## LiAlO2 (Fd-3m)
DFT-r2SCAN results
bulk modulus: 170 GPa

## Ga2AlBN4 (P-42m), +1.5% equibiaxial strain in (001)
DFT-PBEsol results
bulk modulus: 213 GPa

## Lu2RhAu3In2 (P-4m2)
DFT-r2SCAN results
bulk modulus: 118 GPa

## alpha-MoB2, at 15 gigapascals
DFT-PBEsol results
bulk modulus: 380 GPa
observed: MoB2 (P6/mmm): bulk modulus = 317 GPa (powder, synchrotron XRD in a diamond anvil cell to 32.1 GPa)